ScSi2 [#63]; DFT-HSE06; volume 16.6 Å³ per atom [measured: ScSi2 (P6/mmm): volume = 15.02 Å³/atom (diffraction)]
Ga3AlN4 [#8]; DFT-r2SCAN; mean Bader basin volume (Ga) 9.1 Å³; mean Bader basin volume (Al) 3.9 Å³; mean Bader basin volume (N) 14.4 Å³
YCo5Ga7 [Imm2]; DFT-r2SCAN (remark: metallic, and in good metals electrons carry most of the heat); bulk over shear modulus 1.76; longitudinal sound speed 5.38 km/s; transverse sound speed 3.06 km/s; mean sound speed 3.40 km/s; Debye temperature 420 K; minimum lattice thermal conductivity 1.1 W/(m K)
PbFCl-type SrClF, Cl_F center; r²SCAN with HSE06 band edges (remark: further charges may be stable); zero phonon line (electron capture at charge +1) 5.98 eV; relaxation energy (electron capture at charge +1) 1.55 eV; mean phonon energy (electron capture at charge +1) 31 meV; lower bound on the Huang Rhys factor (electron capture at charge +1) 49.5; classical barrier to nonradiative capture (electron capture at charge +1) 3.17 eV; emission peak if radiative (electron capture at charge +1) 4.43 eV
CaCuScTeS2 [#63]; DFT-r2SCAN; theoretical least direct gap 0.34 eV; theoretical band gap with spin-orbit coupling 0.30 eV
melt-quenched amorphous (SiO2)0.82(La2O3)0.06(MgO)0.087(K2O)0.033; r²SCAN+rVV10 (remark: a learned potential made the glass); density 2.90 g/cm³
Ca2Pt4InGe3 [P-4m2]; DFT-r2SCAN; electrons per atom (filled shells, Ge 4s) 1.5; band centre from the Fermi level (filled shells, Ge 4s) -9.22 eV; electrons per atom (filled shells, Ge 4p) 3.0; band centre from the Fermi level (filled shells, Ge 4p) -3.90 eV
Ca2BiF [#14]; r²SCAN + spin-orbit coupling (remark: The undoped crystal's own electrons and holes change the coefficient by 10 μV/K or more up to 10¹⁸ per cm³ at 900 K, and the second set's often at heavier doping and lower temperature too. Those values hang on the gap, and on giving electrons and holes the same relaxation time. r2SCAN usually makes a gap too narrow); undoped Seebeck coefficient with scattering by density of states (600 K) 372 μV/K; undoped Seebeck coefficient with scattering by density of states (900 K) 334 μV/K
TiP2S8 [#118]; DFT-HSE06; theoretical band gap 2.00 eV
CeSeCl [P21/c]; r²SCAN+rVV10; mean electron mass 29.00 electron masses
C16H18N4Na2O12V2 [P-1]; r²SCAN+rVV10; elastic constant (C44) 8.5 GPa; elastic constant (C55) 7.1 GPa; elastic constant (C66) 17.1 GPa; elastic constant (C14) 1.3 GPa; elastic constant (C15) 0.1 GPa; elastic constant (C16) 1.1 GPa
AgMg(110) on TiN(001) (rock salt structure); r²SCAN+rVV10; work of separation 1.19 J/m²; work of adhesion (at most twice the metal's surface energy) 1.19 J/m²; contact angle 84.5 degrees; spacing 2.60 Å
CsAgTiCl6 [P312]; DFT-r2SCAN; r2SCAN gap without the coupling 1.39 eV
Mg2ZnIn8 [#123]; DFT-r2SCAN; mean Bader charge (Mg) 1.43 e; mean Bader charge (Zn) -0.15 e; mean Bader charge (In) -0.34 e
α-Ta2C [#164], (11-20) plane strained biaxially by +1.5%; TASK (remark: doubtful); mean Fermi velocity 4.738 10⁵ m/s
Ag6TiCl12 [#148]; r²SCAN+rVV10; theoretical band gap 0.00 eV
Bi (0001)/ML MoS2 contact; r²SCAN+rVV10; unrelaxed work of separation 0.300 J/m²; spacing 3.19 Å; work function of the contact 4.25 eV; change of vacuum level on adding the sheet 0.197 eV
Mg6RuGa2 [#189]; DFT-r2SCAN; net moment 0.10 μB per atom
Ba3As [R-3m]; r²SCAN+rVV10; density 3.61 g/cm³
Ba2CuZnO2Se2 [#156]; DFT-r2SCAN; plasma frequency 1.56 eV; rms Fermi velocity 2.36 ×10⁵ m/s; resistivity times mean free path 52.3 ×10⁻¹⁶ Ω m²; lowest plasma frequency 0.13 eV; highest plasma frequency 1.90 eV; resistivity times mean free path along best axis 35.1 ×10⁻¹⁶ Ω m²
Y3Pd2CuAl3 [P-62m]; DFT-r2SCAN; electrons per atom (filled shells, Al 3p) 2.4; band centre from the Fermi level (filled shells, Al 3p) -2.59 eV
HfTiO4 [P-1]; r²SCAN+rVV10; volume 10.7 Å³ per atom
MgCd7O8 [#156], V_Mg center, defect formation energy minimized over growth conditions; r²SCAN with HSE06 band edges (remark: further charges may be stable); formation energy with Fermi level at valence band top (charge +4) 3.39 eV; formation energy with Fermi level at valence band top (charge +3) 3.02 eV; formation energy with Fermi level at valence band top (charge +2) 3.08 eV; formation energy with Fermi level at valence band top (charge +1) 3.85 eV; formation energy with Fermi level at valence band top (charge 0) 4.61 eV; formation energy with Fermi level at valence band top (charge -1) 5.40 eV
Er3CuSnS7 [#173], N_S center, Wyckoff position 2b at (1/3, 2/3, 0.82); DFT-HSE06 (remark: further charges may be stable; 4f levels left out); transition level above valence band (0/-1) 0.72 eV; transition level below conduction band (0/-1) 1.76 eV